Computed values

With r²SCAN+rVV10, we obtain for Ca4Sn4Te7Se (space group I4mm) a total magnetic moment per atom of 0.0 μ_B/atom. Calculations on FePt12Ga3 (space group P4/mmm) with DFT (r2SCAN) yield a total magnetic moment per atom of 0.0 μ_B/atom. Calculations on LaFe5Ga7 (space group Imm2) with DFT (r2SCAN) yield a total magnetic moment per atom of 0.9 μ_B/atom. With r²SCAN+rVV10, we obtain for Cs6OsP4 (space group P6_3mc) a total magnetic moment per atom of 0.0 μ_B/atom. With HSE06+D3, we obtain for ilmenite-type CdSnO3 a total magnetic moment per atom of 0.0 μ_B/atom. Calculations on Ba4AsTe2Br (space group Cmmm) with r²SCAN+rVV10 yield a total magnetic moment per atom of 0.0 μ_B/atom. With DFT (LDA), we obtain for Cs2NiF5 (space group P4/mmm) a total magnetic moment per atom of 0.0 μ_B/atom. Calculations on Mn2CoGa (space group F-43m) with MS-PBEl (remark: doubtful: the run may have ended in a false, metastable or unconverged electronic or spin state) yield a total magnetic moment per atom of 2.0 μ_B/atom. As measured, it has a saturation moment per atom of 0.5125 μB (polycrystal, 5 K, SQUID VSM magnetisation). With DFT (r2SCAN), we obtain for FeSi3 (space group P2_1/m) a total magnetic moment per atom of 0.0 μ_B/atom. Calculations on Na5CeO5 (space group C2/m) with DFT (r2SCAN) yield a total magnetic moment per atom of 0.1 μ_B/atom. Calculations on Eu3S4 (space group I-43d) with rev-vdW-DF2 yield a total magnetic moment per atom of 2.7 μ_B/atom. Calculations on As2Te2S (space group R-3m) with r²SCAN+rVV10 yield a total magnetic moment per atom of 0.0 μ_B/atom.